{"formula": "molybdenum", "case": "+1.6% biaxial strain parallel to (001), zero out-of-plane strain", "lab value": "Mo (Im-3m): product of resistivity and mean free path 6.2 10⁻¹⁶ Ω m² (film, 295 K, by Fuchs' model, Fuchs-Sondheimer fit of resistivity against thickness); unstrained Mo (Im-3m): plasma energy 7.5 eV, plasma energy 7.2 eV (295 K, Drude fit)", "xc": "LDA", "density of states within about 0.2 eV of the Fermi level [states/eV per atom]": 0.642, "mean Fermi velocity [10⁵ m/s]": 7.715, "Drude plasma energy (mean over directions) [eV]": 8.538, "Drude plasma energy (in the basal plane) [eV]": 8.494, "Drude plasma energy (along c) [eV]": 8.625, "resistivity times mean free path, ρλ (mean over directions) [10⁻¹⁶ Ω m²]": 6.063}
{"formula": "PbGaSiH", "sg": "P3m1, trigonal", "xc": "PBE", "density of states within about 0.2 eV of the Fermi level [states/eV per atom]": 0.222, "mean Fermi velocity [10⁵ m/s]": 5.590}
{"formula": "LiPtAl2", "sg": "Fm-3m, cubic", "case": "using the LiPtGa2 cell parameters", "xc": "r2SCAN", "density of states within about 0.2 eV of the Fermi level [states/eV per atom]": 0.230, "mean Fermi velocity [10⁵ m/s]": 10.50}
{"formula": "NbMoN", "sg": "P3m1, trigonal", "xc": "r2SCAN", "density of states within about 0.2 eV of the Fermi level [states/eV per atom]": 0.619, "mean Fermi velocity [10⁵ m/s]": 5.698, "shear modulus (Hill average) [GPa]": 84.03, "Young's modulus (Hill average) [GPa]": 227.6, "elastic constant C11 [GPa]": 375.3, "elastic constant C12 [GPa]": 135.6}
{"formula": "AgAl3", "sg": "P-6m2, hexagonal", "xc": "PBEsol", "density of states within about 0.2 eV of the Fermi level [states/eV per atom]": 0.328, "mean Fermi velocity [10⁵ m/s]": 10.30, "Drude plasma energy (mean over directions) [eV]": 8.789, "Drude plasma energy (in the basal plane) [eV]": 8.726, "Drude plasma energy (along c) [eV]": 8.912, "resistivity times mean free path, ρλ (mean over directions) [10⁻¹⁶ Ω m²]": 7.829}
{"formula": "rubidium superoxide", "sg": "I4/mmm, tetragonal", "case": "using the BaO2 cell parameters", "xc": "r2SCAN", "density of states within about 0.2 eV of the Fermi level [states/eV per atom]": 1.849, "mean Fermi velocity [10⁵ m/s]": 1.106}
{"formula": "HfMoN2", "sg": "Pnnm, orthorhombic", "case": "(100) facet, 5.0 Å thick film", "xc": "PBEsol", "density of states within about 0.2 eV of the Fermi level [states/eV per atom]": 0.771}
{"formula": "WSiC2", "sg": "P-4m2, tetragonal", "xc": "optB88-vdW", "density of states within about 0.2 eV of the Fermi level [states/eV per atom]": 0.474}
{"formula": "NbMo3", "sg": "P2/m, monoclinic", "xc": "LDA (VWN)", "density of states within about 0.2 eV of the Fermi level [states/eV per atom]": 0.503, "mean Fermi velocity [10⁵ m/s]": 7.322}
{"formula": "epsilon-hafnium dihydride", "sg": "I4/mmm, tetragonal", "xc": "r2SCAN", "density of states within about 0.2 eV of the Fermi level [states/eV per atom]": 0.165, "mean Fermi velocity [10⁵ m/s]": 5.250}
{"formula": "MAX-phase Ti2CGe", "case": "at 12 GPa", "xc": "r2SCAN", "density of states within about 0.2 eV of the Fermi level [states/eV per atom]": 0.359}
{"formula": "Hf3S2Se2Te2", "sg": "C2/m", "case": "sheet, 2 layers", "xc": "r2SCAN", "remark": "doubtful", "density of states within about 0.2 eV of the Fermi level [states/eV per atom]": 0.093}
{"formula": "beta-Pd3Mg", "sg": "Pm-3m", "xc": "PBE", "density of states within about 0.2 eV of the Fermi level [states/eV per atom]": 0.952, "mean Fermi velocity [10⁵ m/s]": 3.164}
{"formula": "hexagonal WC", "sg": "P-6m2", "case": "+1.2% uniaxial strain along [0001]", "xc": "r2SCAN", "density of states within about 0.2 eV of the Fermi level [states/eV per atom]": 0.123, "energy relative to the unstrained cell [meV/atom]": 4.281, "uniaxial stress, positive in tension [GPa]": 10.91}
{"formula": "Ti2AlC MAX phase", "sg": "P6_3/mmc, hexagonal", "xc": "WC", "density of states within about 0.2 eV of the Fermi level [states/eV per atom]": 0.335}
{"formula": "C15 HfZn2", "sg": "Fd-3m", "xc": "PBEsol", "density of states within about 0.2 eV of the Fermi level [states/eV per atom]": 1.124, "Drude plasma energy (mean over directions) [eV]": 3.934, "resistivity times mean free path, ρλ (mean over directions) [10⁻¹⁶ Ω m²]": 9.290}